Computed values

calcium hexaboride (space group Pm-3m, #221) / PBEsol / volume: 10.1 Å³ per atom; vs expt.: volume 10.17 Å³/atom (diffraction)
GeNbS2 (space group P63/mmc), wavelength: 633, thickness: 10 / PBE, from the optical spectrum / plasma energy of the free electrons: 3.93 eV
ThGeTe (space group I4/mmm, #139) / PBEsol / formation energy: -1.02 eV per atom
YScGaN3 (space group P3m1), -1.5% biaxial strain in the (0001) plane / rVV10 / electron effective mass: 0.36 electron masses
K2Ba3S6 (space group Pmm2, #25) / r²SCAN+rVV10 / magnetic moment: 0.00 μB per atom
W4Mo (space group I4/m, #87), wavelength: 633, thickness: 10 / r2SCAN / chroma C*: 3 / share of sunlight that a flat surface absorbs: 38 % / share of daylight that a film 10 nm thick passes: 16 % / width of the hyperbolic range of photon energy: 0.00 eV
NbMoN2 (space group Imm2) / PET-MAD-S 1.6 (machine-learned potential) (remark: without LO-TO splitting) / highest zone-center phonon: 503 cm⁻¹
half-Heusler HfNiSn (space group F-43m) / PBEsol / shear modulus (Hill average): 84.59 GPa / Young's modulus (Hill average): 211.5 GPa / elastic constant C11: 265.9 GPa / elastic constant C12: 78.45 GPa / elastic constant C44: 79.01 GPa / Poisson's ratio (Hill average): 0.250; vs expt.: shear modulus 65.9 GPa (half-Heusler, isotropic polycrystal, printed as c44, RUS), Young's modulus 161.1 GPa (half-Heusler, polycrystal, RUS), Poisson's ratio 0.223 (half-Heusler, polycrystal, hot-pressed)
MoReS4 (space group Pmma, #51), two-dimensional (2D) nanosheet, 1-layer / PBE+D3(BJ) / cleavage energy: 0.58 J/m²
ZnBeTe2 (space group I-42d, #122) / r2SCAN / density-of-states mass of the electrons: 0.745 mₑ / electron mass in the lightest direction: 0.27 mₑ / electron mass in the heaviest direction: 1.65 mₑ / electrons' distance to the next band at their edge: 0.56 eV / density-of-states mass of the holes: 1.31 mₑ / hole mass in the lightest direction: 0.472 mₑ
PdNiSi4 (space group P4/mmm, #123) / PBE / lowest optical phonon at the zone centre (negative if imaginary): 97.71 cm⁻¹
Ba8(O2)9 (space group Immm, #71) / r2SCAN / magnetic moment: 0.00 μB per atom
Li7Cu4Si4 (space group P-43m, #215) / r2SCAN / width of the clear window above the lowest plasmon: 0.34 eV / width of the hyperbolic range of photon energy: 0.00 eV / chroma C*: 70 / lightness L*: 92 / redness a*: -14 / yellowness b*: 68
NaNiFeO3 (space group P3m1) / r2SCAN (remark: the magnetic order is undecided) / magnetic moment: 0.00 μB per atom
metaarsenic acid (space group P1, #1) / r²SCAN+rVV10 / volume: 9.2 Å³ per atom
WMo2Pt (space group P4/mmm, #123) / PBEsol / lattice constant a: 3.913 Å / lattice constant c: 3.970 Å / density: 15.59 g/cm³ / mean distance to the nearest neighbour: 2.767 Å
Tb3ZnTl2 (space group P-3m1, #164) / a learned potential, quasi-harmonic to first order, on a structure that the potential relaxed and DFT didn't / mean linear thermal expansion at 300 K by a learned potential: 13.2 10⁻⁶/K / mean linear thermal expansion from 300 to 1000 K by a learned potential: 13.4 10⁻⁶/K / mean Grüneisen parameter at 300 K by a learned potential: 1.68 / thermal pressure coefficient at 300 K by a learned potential: 2.71 MPa/K / thermal expansion along a at 300 K by a learned potential: 13.4 10⁻⁶/K / thermal expansion along b at 300 K by a learned potential: 13.4 10⁻⁶/K
FeBe3 (space group P-4m2, #115), double counting: fixed, kelvin: 600 / PBEsol+DMFT at 600 K with a fixed double counting / magnetic ions' share of the states at the poorer edge of the gap by DMFT, taken as 0 if there is no gap or a wide band sets it: 0.0 %
ScInN2 (space group R-3m, #166) / PBE / hole mass (harmonic mean over directions): 0.415 m_e
beryllium metaphosphate (space group C2/c, #15) / HSE06 / calculated least direct gap: 7.87 eV
PrMg5Pt3 (space group Amm2) / PBEsol / volume: 19.7 Å³ per atom
Na3RhH4 (space group I4/mmm, #139), gap: HSE06, wavelength: 589, thickness: 500 / an independent-particle absorption spectrum (r²SCAN, shifted to HSE06's gap) / calculated height of the onset of absorption above the band gap: 0.01 eV / spread of the onset of absorption between polarisations: 0.30 eV / absorption coefficient at 589 nm: 8.79 per μm / limiting solar efficiency of a film 500 nm thick: 31.2 % / refractive index at 589 nm: 2.65 / birefringence at 589 nm: 0.593
LiYS2 (space group R-3m) / r2SCAN / density: 3.25 g/cm³ / energy above competing phases: -46 meV/atom / cohesive energy: 5.02 eV/atom
SrMg2Al2N4 (space group P4/m, #83) / r2SCAN / calculated band gap: 3.00 eV
NaAl2Si2 (space group P-3m1) / PBEsol with the coupling to phonons / Sommerfeld coefficient γ: 6.39 mJ/(mol K²)
Ti2Cd (space group I4/mmm, #139), (001) biaxial strain, ε = +0.8% / PBEsol / resistivity times mean free path, ρλ (along c): 22.42 10⁻¹⁶ Ω m² / energy relative to the unstrained cell: 1.155 meV/atom / mean in-plane stress, positive in tension: 1.198 GPa
cubic ThTaN3 / r²SCAN+rVV10 / density: 11.49 g/cm³ / energy above competing phases: 227 meV/atom / cohesive energy: 7.37 eV/atom
Mn(BF4)F2 (space group P21) / r²SCAN+U+rVV10 / density: 3.17 g/cm³ / energy above competing phases: 40 meV/atom
rubidium hexafluorophosphate (space group Pnnm, #58) / PBE / volume: 16.6 Å³ per atom
wurtzite SiGe (space group P63mc), -2.4% biaxial strain in the (0001) plane / GLLB-SC / electron effective mass: 0.27 electron masses
LaFeSi (space group P4/nmm, #129), double counting: fixed, kelvin: 600 / PBEsol+DMFT at 600 K with a fixed double counting, paramagnetic / paramagnet's gap by DMFT: 0.0 eV / mass enhancement by DMFT: 1.5 / electronic heat capacity coefficient γ by DMFT, per formula unit: 11.7 mJ/(mol K²) / paramagnet's largest lasting local moment along one axis by DMFT: 0.7 μB / largest instantaneous local moment along one axis by DMFT: 1.90 μB
LiAgZnS2 (space group P2/m, #10) / r²SCAN+rVV10 / magnetic moment: 0.00 μB per atom